Calculated properties

When a neutral aluminum vacancy (V_{Al}) (site 4 of 4) in Al9Hf2Sc [P4/mmm] (supercell of 24 atoms) is calculated with MVS, the electronic DOS in a window of about ±0.4 eV centered on the Fermi energy is 0.294 states/eV per atom.
We ran DFT (r2SCAN) on MoTi4C5 [R-3m] and found that its maximum ρλ over the transport axes is 24.0 ×10⁻¹⁶ Ω m².
When Cr3RuRh2 [P4/mmm] is calculated with DFT (r2SCAN), the free-carrier plasma energy without interband screening is 4.91 eV, the minimum unscreened plasma energy over polarizations is 4.48 eV, the first (lowest) plasmon energy is 10.75 eV, the −ε_1/ε_2 at 633 nm is 0.66, the solar-weighted absorptance of an optically thick sample is 30 % and the T_vis of a 10 nm film is 20 %.
We ran DFT (r2SCAN) on AlV5C2 [Immm] and found that its elastic shear modulus is 106 GPa, its Young modulus is 274 GPa, its Poisson's ratio σ is 0.30, its mass density is 5.55 g/cc, its inverse volume compressibility is 223 GPa and its elastic anisotropy (universal index) is 0.42.
We ran HSE06 + spin-orbit coupling on conduction electrons in NbCuO3 [P21/c] and found that its S (300 K, doping 1e+18 cm⁻³) is -544 μV K⁻¹, its S (300 K, doping 1e+19 cm⁻³) is -347 μV K⁻¹, its S (300 K, doping 1e+20 cm⁻³) is -167 μV K⁻¹ and its S (300 K, doping 1e+21 cm⁻³) is -78 μV K⁻¹.
We ran DFT (r2SCAN) on Ag4ScY [P4/mmm] and found that its Y 4d orbital occupancy per atom is 2.3, its DOS-weighted average of E − E_F over occupied Y 4d states is -2.19 eV, its Sc 3d orbital occupancy per atom is 1.9, its DOS-weighted average of E − E_F over occupied Sc 3d states is -1.93 eV, its Ag 4d orbital occupancy per atom is 9.8 and its DOS-weighted average of E − E_F over occupied Ag 4d states is -5.22 eV.
We ran LAK on matlockite-type BaClF [P4/nmm] and found that its second-order elastic constant C33 is 68.8 GPa, its second-order elastic constant C44 is 21.8 GPa and its second-order elastic constant C66 is 25.4 GPa. Measurements on BaClF (P4/nmm) find a C33 of 65.6 GPa (sound velocities), a C44 of 20.4 GPa (sound velocities) and a C66 of 23.8 GPa (sound velocities).
When zinc-blende ZnS [F-43m] (+4.5% shear strain between [110] and [001]) is calculated with DFT-PBEsol, the frequency of the lowest Γ-point optical mode (negative values denote imaginary frequencies) is 274.8 cm⁻¹, the κ_l,avg (300 K) is 37.65 W m-1 K-1 and the orientation-averaged phonon thermal conductivity at 300 K for isotopically pure material is 42.77 W m-1 K-1. In the lab, ZnS (cubic, F-43m) shows a thermal conductivity of 27 W/(m K) (single crystal, undoped).
When K2RuCl6 [C2/m] is calculated with r2SCAN+rVV10, the E(VB) − E(VB−1) in the spin channel of the valence-band maximum is 0.09 eV.
We ran PBEsol+U on AlNiTlF6 [P312] and found that its m_h* (harmonic average over directions) is 1.303 m₀ and its largest local magnetic moment (spin contribution) is 1.779 Bohr magnetons.
We ran r2SCAN with HSE06 band edges on a native oxygen interstitial (O_{i}) in BaNO3Cl [Pnma] (at the chemical potentials of the host's decomposition phases) (remark: further charges may be stable) and found that its E_form at the VBM (q = +2) is 0.25 eV, its E_form at the VBM (q = +1) is 0.57 eV, its E_form at the VBM (q = 0) is 1.76 eV, its E_form at the VBM (q = -1) is 5.69 eV and its E_form at the VBM (q = -2) is 9.54 eV.
We ran DFT (r2SCAN) on AlMo12Ge3 [Pmmm] and found that its 400–700 nm absorption cross section per volume of a sphere in water in the small-particle limit is 8.6 μm²/μm³ and its 700–1350 nm absorption cross section per volume of a sphere in water in the small-particle limit is 4.0 μm²/μm³.
We ran r2SCAN+U on the (0001) surface plane of Fe14Ca4O25 [R32] (remark: may be polar) and found that its surface energy per unit area is 1.18 J/m2.
When the (10-10) surface plane of Rh3LaB2 [P6/mmm] (outermost layer B, subsurface 2 Rh and, on the other side, outermost layer LaRh, subsurface B) is calculated with DFT (r2SCAN), the γ_avg is 1.99 J/m2 and the mean tensile surface stress τ (in-plane average) is 1.7 N/m.
We ran r2SCAN+U on FeGa2VO6 [C2/c] and found that its effective mass of electrons is 5.70 m₀.
When the (1 1 0) surface plane of AgCoY4 [C2/c] (film thickness 13.5 Å) is calculated with DFT (r2SCAN) (remark: doubtful: it includes the strain energy of another functional's geometry), the surface energy per unit area is 0.89 J/m2.
We ran DFT (r2SCAN) on Sn2Al3CuSc3 [P-62m] and found that its Sn 5s orbital occupancy per atom is 1.3, its DOS-weighted average of E − E_F over occupied Sn 5s states is -8.19 eV, its Sn 5p orbital occupancy per atom is 3.1 and its DOS-weighted average of E − E_F over occupied Sn 5p states is -3.08 eV.
We ran r2SCAN+U on MoYO3 [R3c] and found that its net magnetic moment μ is 0.00 μ_B/atom.
We ran r2SCAN+rVV10 on BiYCaSe4 [P2/m] and found that its effective mass of electrons is 0.47 m₀.
We ran DFT (r2SCAN) on the (0001) surface of LaYCu2Si2 [P-3m1] (ending in half a plane of La over CuSi) and found that its surface energy per unit area is 1.45 J/m2.
We ran DFT (r2SCAN) on GaZnY [P63/mmc] and found that its free-carrier plasma frequency is 3.80 eV, its rms band velocity at the Fermi level is 5.47 ×10⁵ m/s, its interconnect figure of merit ρλ is 21.2 ×10⁻¹⁶ Ω m², its lowest free-carrier plasma energy is 2.55 eV, its ħω_p (max) is 4.29 eV and its ρλ product along the best axis is 17.9 ×10⁻¹⁶ Ω m².
We ran DFT (r2SCAN) on GaCo3Hf2 [P63/mmc] and found that its electronic density of states N(E_F) with SO coupling is 0.42 per eV per atom.
When aluminum substituting for magnesium (Al_{Mg}) in ilmenite-type magnesium metagermanate [R-3] (under the most favorable growth conditions for the defect) is calculated with r2SCAN with HSE06 band edges (remark: further charges may be stable), the defect formation energy E^f for a mid-gap Fermi level is 0.01 eV.
We ran hybrid DFT (HSE06) on Cs3CrH6 [Fm-3m] and found that its calculated min. direct gap is 4.41 eV.